| formula | symmetry | system | method | result | experimental value |
|---|---|---|---|---|---|
| LaRuAl4 | Pmma | - | r2SCAN | E above hull 37 meV per atom; E_coh 4.72 eV per atom; electronic DOS g(EF) 0.40 per eV per atom; Sommerfeld parameter γ from the bare DOS at EF 5.58 mJ/(mol K²); theoretical density 5.00 g/cm³ | - |
| Ni2Zr2Ge | No. 127 | - | r2SCAN | E above hull 127 meV per atom; E_coh 5.48 eV per atom; electronic DOS g(EF) 0.45 per eV per atom; Sommerfeld parameter γ from the bare DOS at EF 5.35 mJ/(mol K²); theoretical density 7.76 g/cm³ | - |
| danburite (CaSi2B2O8) | - | - | r2SCAN | S_vib(50 K) 5 J/(mol K); S_vib(100 K) 29 J/(mol K); S_vib(200 K) 92 J/(mol K); S_vib(298 K) 155 J/(mol K); S_vib(600 K) 315 J/(mol K); S_vib(1000 K) 460 J/(mol K) | standard entropy 155.3 J/(mol K) (298.15 K, evaluated compilation) |
| NiMg6 | No. 2 | - | r2SCAN | E above hull 31 meV per atom; E_coh 2.15 eV per atom; electronic DOS g(EF) 0.31 per eV per atom; Sommerfeld parameter γ from the bare DOS at EF 5.04 mJ/(mol K²); theoretical density 2.47 g/cm³ | - |
| AlCu2Ta | No. 123 | - | PBEsol | lowest ω_opt(Γ) (< 0 if imaginary) 133.7 cm⁻¹; orientation-averaged linear thermal expansion coefficient αL(300 K) 10.70 10⁻⁶/K; overall Grueneisen parameter (T = 300 K) 1.868; CP(T = 300 K) 96.04 J/(mol K); S_298.15 129.72 J/(mol K) | - |
| Rh12NbHf3 | No. 229 | at 8 GPa | PBEsol+DMFT | electronic specific-heat coefficient γ 27.68 mJ/(mol K²) | - |
| Cu2Sb3 | R-3c | - | r2SCAN | E above hull 108 meV per atom; E_coh 2.98 eV per atom; electronic DOS g(EF) 0.37 per eV per atom; Sommerfeld parameter γ from the bare DOS at EF 4.30 mJ/(mol K²); theoretical density 7.58 g/cm³; DFT+SOC formation energy 0.110 eV per atom | - |
| Sr2FeO3 | Immm | - | r2SCAN+U | S_vib(50 K) 9.0 J/(mol K); S_vib(100 K) 39.0 J/(mol K); S_vib(200 K) 101.4 J/(mol K); S_vib(298 K) 150.0 J/(mol K); S_vib(600 K) 246.6 J/(mol K); S_vib(1000 K) 321.0 J/(mol K) | - |
| Zn3CuPd4 | No. 139 | - | r2SCAN | E above hull 4 meV per atom; E_coh 3.59 eV per atom; electronic DOS g(EF) 0.31 per eV per atom; Sommerfeld parameter γ from the bare DOS at EF 5.76 mJ/(mol K²); theoretical density 10.38 g/cm³ | - |
| Ag3Cu8Y | No. 160 | - | r2SCAN | E above hull 50 meV per atom; E_coh 3.72 eV per atom; electronic DOS g(EF) 0.37 per eV per atom; Sommerfeld parameter γ from the bare DOS at EF 10.4 mJ/(mol K²); theoretical density 8.95 g/cm³ | - |
| Mn3Ti3Ge2Si | No. 189 | - | r2SCAN | E above hull 0.0 meV per atom; E_coh 4.64 eV per atom; electronic DOS g(EF) 0.42 per eV per atom; Sommerfeld parameter γ from the bare DOS at EF 8.91 mJ/(mol K²); theoretical density 5.99 g/cm³ | - |
| Sr4CaYCu4Ga2O14 | C2 | - | r2SCAN | E above hull 5 meV per atom; E_coh 5.12 eV per atom; electronic DOS g(EF) 0.12 per eV per atom; Sommerfeld parameter γ from the bare DOS at EF 7.3 mJ/(mol K²); theoretical density 5.48 g/cm³ | - |